DFT results

compound	symmetry	system	method	result	measured
Rh3Ir2Cu	No. 123	-	r²SCAN	N_4d(E_F) of Rh in states/(eV·Rh atom) 1.11; N_5d(E_F) of Ir in states/(eV·Ir atom) 1.08; N_3d(E_F) of Cu in states/(eV·Cu atom) 0.32	-
lithium orthotantalate	No. 13	at 300 K	r²SCAN	frequency at 50% cumulative lattice thermal conductivity 59 cm-1; frequency at 90% cumulative lattice thermal conductivity 302 cm-1	-
Cs2LiGaF6	Fm-3m	-	r²SCAN	V/N 15.6 Å³ per atom	Cs2LiGaF6 (P-3m1): volume = 17.20 Å³/atom (diffraction)
CaYCu2Ga4	No. 38	-	r²SCAN	distance between nearest gallium atoms 2.54 Å; d_NN(Cu–Ga) 2.57 Å; d_NN(Ca–Cu) 2.91 Å; d_NN(Y–Cu) 2.93 Å	-
Ca3ZnO4	No. 65	-	r²SCAN	elastic stiffness C44 79.5 GPa; elastic stiffness C55 37.4 GPa; elastic stiffness C66 79.2 GPa	-
SrRh2Zn3	No. 63	-	r²SCAN	N_4d(E_F) of Sr in states/(eV·Sr atom) 0.42; N_4d(E_F) of Rh in states/(eV·Rh atom) 0.41; N_3d(E_F) of Zn in states/(eV·Zn atom) 0.012	-
ordered Tl2Te0.5Se0.5	No. 11	-	r2SCAN+rVV10	distance to the convex hull 24 meV per atom; cohesive energy E_c 2.80 eV per atom; calculated density 9.04 g/cm3; formation energy per atom including spin-orbit coupling -0.295 eV per atom	-
TlH2PO3Se	No. 8	-	r²SCAN	valence-band separation E_v1 − E_v2 0.41 eV	-
Cs2NaScP2	No. 72	-	r2SCAN+rVV10	zz component of the P electric-field-gradient tensor in its principal axis system 2.90 ×10²¹ V/m²; quadrupole asymmetry parameter for phosphorus 0.18	-
MgCd3Zn2Se6	No. 156	-	PET-MAD-S 1.6 (machine-learned potential)	V/N 26.3 Å³ per atom	-
Sc3Ir	Cmcm	-	r²SCAN	mean atoms-in-molecules (AIM) basin volume for Sc 15.4 Å³; mean atoms-in-molecules (AIM) basin volume for Ir 36.9 Å³	-
ZrTiV3Pt	No. 160	-	r²SCAN	average DOS within approximately ±0.2 eV of the Fermi level 0.817 states/eV per atom	-